{"formula": "C13H22O5", "sg": "P-1", "xc": "HSE06 hybrid DFT", "calculated least direct gap [eV]": 6.47, "calculated band gap with spin-orbit coupling [eV]": 6.42}
{"formula": "ordered In0.5Al0.5P", "sg": "R3m, #160", "case": "+1% (11-20) biaxial strain", "experimental value": "In0.5Al0.5P (alloy, F-43m): refractive index 2.9251 (film, at 1735.21 nm, spectroscopic ellipsometry at 1.735 µm)", "xc": "r2SCAN meta-GGA", "lowest optical phonon at the zone centre (negative if imaginary) [cm⁻¹]": 50.00, "mean electronic relative permittivity": 8.374, "long-wavelength refractive index (mean over directions)": 2.894}
{"formula": "CaSb2F8", "sg": "C2/m, #12", "xc": "r2SCAN+rVV10", "exfoliation energy without relaxing the layer [meV/Å²]": 27.7, "layer spacing in the crystal [Å]": 4.93, "shortest contact between layers [Å]": 2.83}
{"formula": "LaPt2Al2", "sg": "I4/mmm, #139", "xc": "r2SCAN meta-GGA", "resistivity at 300 K [μΩ cm]": 22.5}
{"formula": "Bi2Ge3Te6", "sg": "R3m, #160", "xc": "r2SCAN+rVV10", "mean Bader basin volume (Bi) [Å³]": 26.9, "mean Bader basin volume (Ge) [Å³]": 21.8, "mean Bader basin volume (Te) [Å³]": 36.1}
{"formula": "film of cubic InAs(110) on tetragonal BaHfN2(001)", "xc": "r2SCAN+rVV10 with HSE06 band edges", "valence offset (film less substrate) [eV]": -0.76, "conduction offset (film less substrate) [eV]": -2.61}
{"formula": "In3AsSe3", "sg": "Pmn21", "case": "electrons", "xc": "r2SCAN+SOC", "remark": "The undoped crystal's own electrons and holes change the coefficient by 10 μV/K or more up to 10¹⁸ per cm³ at 900 K, and the second set's often at heavier doping and lower temperature too. Those values hang on the gap, and on giving electrons and holes the same relaxation time. r2SCAN usually makes a gap too narrow. HSE06 gives these bands a gap of 1.01 eV", "Seebeck coefficient at 300 K (doping 1e+18 per cm³) [μV/K]": -218, "Seebeck coefficient at 300 K (doping 1e+19 per cm³) [μV/K]": -75, "Seebeck coefficient at 300 K (doping 1e+20 per cm³) [μV/K]": -22}
{"formula": "CrPt2Si3", "sg": "Pmc21", "xc": "r2SCAN meta-GGA", "states at the Fermi level [per eV per atom]": 0.12}
{"formula": "Ir2RhCo2", "sg": "Cmcm", "xc": "PBEsol+DMFT", "calculated band gap [eV]": 0.00}
{"formula": "Cs2Te3", "sg": "Cmc2_1, #36", "case": "uniaxial ε_[100] = +2%, ε⊥ = 0", "xc": "HSE06@PBE", "calculated band gap [eV]": 1.09}
{"formula": "cubic boracite Mg3B7O13Cl", "xc": "r2SCAN meta-GGA", "remark": "has imaginary modes", "most imaginary phonon frequency [cm-1]": -111, "highest phonon frequency [cm-1]": 1300, "highest longitudinal phonon frequency at gamma [cm-1]": 1277}
{"formula": "Ti4Ta2Nb2W", "sg": "P-1", "xc": "r2SCAN meta-GGA", "wavelength (dip in reflectance) [nm]": 530, "reflectance (dip in reflectance) [%]": 47}
{"formula": "LaAuSe2", "sg": "Pbcm", "xc": "r2SCAN+rVV10", "field gradient Vzz (La) [×10²¹ V/m²]": -5.12, "field gradient's asymmetry (La)": 0.18, "quadrupole coupling size (La) [MHz]": 25.5, "highest NQR line (La) [MHz]": 5.44}
{"formula": "C10H9N3O2S", "sg": "P-1, #2", "xc": "HSE06 hybrid DFT", "calculated least direct gap [eV]": 3.97, "calculated band gap with spin-orbit coupling [eV]": 3.88}
{"formula": "Sr3SnSe4", "sg": "Pmm2, #25", "xc": "r2SCAN+rVV10", "vibrational free energy (50 K) [meV/atom]": 20, "vibrational free energy (100 K) [meV/atom]": 14, "vibrational free energy (200 K) [meV/atom]": -13, "vibrational free energy (298 K) [meV/atom]": -52, "vibrational free energy (600 K) [meV/atom]": -214, "vibrational free energy (1000 K) [meV/atom]": -490}
{"formula": "Sr3NbO6", "sg": "P21/c", "xc": "r2SCAN meta-GGA", "plasma frequency [eV]": 0.55, "rms Fermi velocity [×10⁵ m/s]": 0.84, "resistivity times mean free path [×10⁻¹⁶ Ω m²]": 160, "lowest plasma frequency [eV]": 0.42, "highest plasma frequency [eV]": 0.67, "resistivity times mean free path along best axis [×10⁻¹⁶ Ω m²]": 121}
{"formula": "RbGd2CuS4", "sg": "Cmcm, #63", "xc": "r2SCAN meta-GGA", "electrons per atom (filled shells, Rb 4p)": 6.0, "band centre from the valence band top (filled shells, Rb 4p) [eV]": -10.61, "electrons per atom (filled shells, Gd 5d)": 1.8, "electrons per atom (filled shells, Gd 4f)": 7.1, "band centre from the valence band top (filled shells, Gd 4f) [eV]": -4.91, "electrons per atom (filled shells, Cu 3d)": 9.7}
{"formula": "orthorhombic GeAsSe(001) on a monoclinic HfZrO4(001) [ferroelectric hafnia (100)] substrate", "xc": "r2SCAN+rVV10", "work of separation [J/m²]": 0.49, "shortest distance across [Å]": 2.94, "interface dipole [eV]": -0.87}
{"formula": "chalcopyrite CuBSe2", "xc": "r2SCAN with HSE06 band edges", "p type limit above valence band [eV]": -1.05, "n type limit below conduction band [eV]": 1.87}
{"formula": "NiNbO4", "sg": "P2/c, #13", "xc": "r2SCAN+U", "magnetisation [T]": 0.19}
{"formula": "Ni2RuIrAl4", "sg": "R-3m, #166", "xc": "r2SCAN meta-GGA", "mean Bader basin volume (Ni) [Å³]": 14.7, "mean Bader basin volume (Ru) [Å³]": 24.8, "mean Bader basin volume (Ir) [Å³]": 27.0, "mean Bader basin volume (Al) [Å³]": 5.0}
{"formula": "C12H14O2", "sg": "P-1, #2", "xc": "r2SCAN+rVV10", "energy above hull [meV/atom]": 168, "cohesive energy [eV/atom]": 4.85, "density [g/cm³]": 1.32}
{"formula": "Sc4BiAsTe2", "sg": "P2/m, #10", "xc": "r2SCAN meta-GGA", "remark": "metallic, and in good metals electrons carry most of the heat", "bulk over shear modulus": 1.63, "longitudinal sound speed [km/s]": 4.59, "transverse sound speed [km/s]": 2.67, "mean sound speed [km/s]": 2.96, "Debye temperature [K]": 303, "minimum lattice thermal conductivity [W/(m K)]": 0.65}
{"formula": "Sr2MnGeSe5", "sg": "Cmc2_1, #36", "xc": "r2SCAN+rVV10", "mean Bader charge (Sr) [e]": 1.51, "mean Bader charge (Mn) [e]": 1.16, "mean Bader charge (Ge) [e]": 0.96, "mean Bader charge (Se) [e]": -1.03}
{"formula": "β-CdP2", "sg": "P43212", "experimental value": "CdP2 (α, Pna21): density 4.19 g/cm³ (single crystal, directly measured density)", "xc": "r2SCAN meta-GGA", "energy above hull [meV/atom]": 0.0, "cohesive energy [eV/atom]": 2.82, "density [g/cm³]": 4.13}
{"formula": "Ta2Rh2InSb", "sg": "I-42d, #122", "xc": "HSE06+SOC", "undoped Seebeck coefficient with scattering by density of states (600 K) [μV/K]": -264, "undoped Seebeck coefficient with scattering by density of states (900 K) [μV/K]": -294}
{"formula": "amorphous (Al2O3)0.487(B2O3)0.252(CaO)0.261", "xc": "r2SCAN meta-GGA", "remark": "a learned potential made the glass", "static dielectric constant": 7.810}
{"formula": "RbNpTiO5", "sg": "C2/c", "xc": "r2SCAN meta-GGA", "electron density of states mass [m_e]": 3.7, "effective density of conduction states at 300 K [per cm³]": 1.8e+20, "distance to the next conduction band of its spin [eV]": 0.11, "distance to the conduction bottom of the other spin [eV]": 0.65, "hole mass [m_e]": 5.8, "hole density of states mass [m_e]": 4.9}
{"formula": "Ba11Ta6S26", "sg": "P1", "xc": "r2SCAN+rVV10", "hole mass (at 26° from a) [m_e]": 0.76, "hole mass (at 4° from [1−10]) [m_e]": 1.1}
{"formula": "V4W2Al3", "sg": "P-1, #2", "xc": "r2SCAN meta-GGA", "interband ε2 (3 eV)": 20, "interband ε2 (5 eV)": 11}
{"formula": "Li4CrGeO6", "sg": "C2, #5", "xc": "r2SCAN+U", "other spins edge below the valence band top [eV]": 0.82, "other spins edge above the conduction band bottom [eV]": 1.55}
{"formula": "SnGeTe2", "sg": "Pm", "case": "holes", "xc": "HSE06+SOC", "Seebeck coefficient at 300 K (doping 1e+19 per cm³) [μV/K]": 107, "Seebeck coefficient at 300 K (doping 1e+20 per cm³) [μV/K]": 95}